Pt2Co3Si4 (P3m1, #156) / mBEEF / average volume per atom: 13.3 A^3/atom
Ti2Pt2CoCu3 (Pm, #6) / DFT-PBEsol / average volume per atom: 13.0 A^3/atom
T′-lanthanum cuprate, +2% (110) biaxial strain / DFT (LDA) / average volume per atom: 14.3 A^3/atom; vs experiment: unstrained La2CuO4 (Cmce): volume 13.63 Å³/atom (diffraction)
Ni4Cu2Si7 (C2/m) / DFT-r2SCAN / average volume per atom: 13.0 A^3/atom
Ta4IrZn3 (Pmmm, #47) / DFT-PBEsol / average volume per atom: 15.5 A^3/atom
gallium arsenate (I-4, #82) / DFT-PBEsol / average volume per atom: 16.4 A^3/atom; vs experiment: GaAsO4 (P3121): volume 13.61 Å³/atom (173 K, diffraction)
PtHI (Ama2) / r²SCAN+rVV10 / average volume per atom: 21.3 A^3/atom
chalcopyrite cadmium tin phosphide (I-42d, #122) / vdW-DF3-opt2 / average volume per atom: 25.6 A^3/atom
La2TeSO2 (Aem2), 2 + 2 superlattice / DFT-PBEsol / average volume per atom: 20.7 A^3/atom
spinel zinc gallate / DFT-r2SCAN / average volume per atom: 10.3 A^3/atom
HfRhGe (P-62m, #189) / DFT-r2SCAN / average volume per atom: 16.3 A^3/atom
CsNp(PO4)2 (P-3, #147) / DFT-r2SCAN / average volume per atom: 17.6 A^3/atom
FeCo2Ni (Cmme, #67) / DFT-r2SCAN / average volume per atom: 11.0 A^3/atom
orthorhombic CHN (Imm2) / rVV10 (remark: doubtful: two programs disagree under rVV10) / average volume per atom: 12.6 A^3/atom
In2Al3N3P2 (R3m, #160) / optPBE-vdW / average volume per atom: 16.5 A^3/atom
HfSn2S2Se4 (P3m1, #156) / DFT (LDA) / average volume per atom: 23.5 A^3/atom